Calculated properties

r²SCAN run on SrSi2 (P-3m1), no spin finished: V/N = 23.5 Å³ per atom; vs lab value: SrSi2 (P4132): volume = 23.26 Å³/atom (diffraction)
PBEsol run on ZnMg (Pmma) finished: V/N = 17.2 Å³ per atom
r²SCAN run on Hg2SrGe2 (I4/mmm) finished: V/N = 24.6 Å³ per atom
r²SCAN run on ZnZr2Sb3 (P-4m2) finished: V/N = 22.6 Å³ per atom
HSE06 run on Sr9P5N12 (P-1) finished: V/N = 15.7 Å³ per atom
PBEsol run on GaAlAu (F-43m) finished: V/N = 18.2 Å³ per atom
r²SCAN run on CuMn3KP3 (P4/nmm) finished: V/N = 18.6 Å³ per atom
TPSS run on AlBAs2 (R3m) finished: V/N = 18.6 Å³ per atom
r²SCAN run on Ni2SrSi2 (I4/mmm) finished: V/N = 16.6 Å³ per atom
rev-vdW-DF2 run on matlockite-type BaFI (P4/nmm) finished: V/N = 29.0 Å³ per atom; vs lab value: volume = 28.74 Å³/atom (diffraction)
LDA run on zinc blende gallium phosphide (F-43m), (001) in-plane biaxial strain of -0.5% finished: V/N = 19.8 Å³ per atom; vs lab value: unstrained GaP (F-43m): volume = 20.24 Å³/atom (diffraction)
vdW-DF-cx run on MoSeTe (P-3m1) finished: V/N = 23.0 Å³ per atom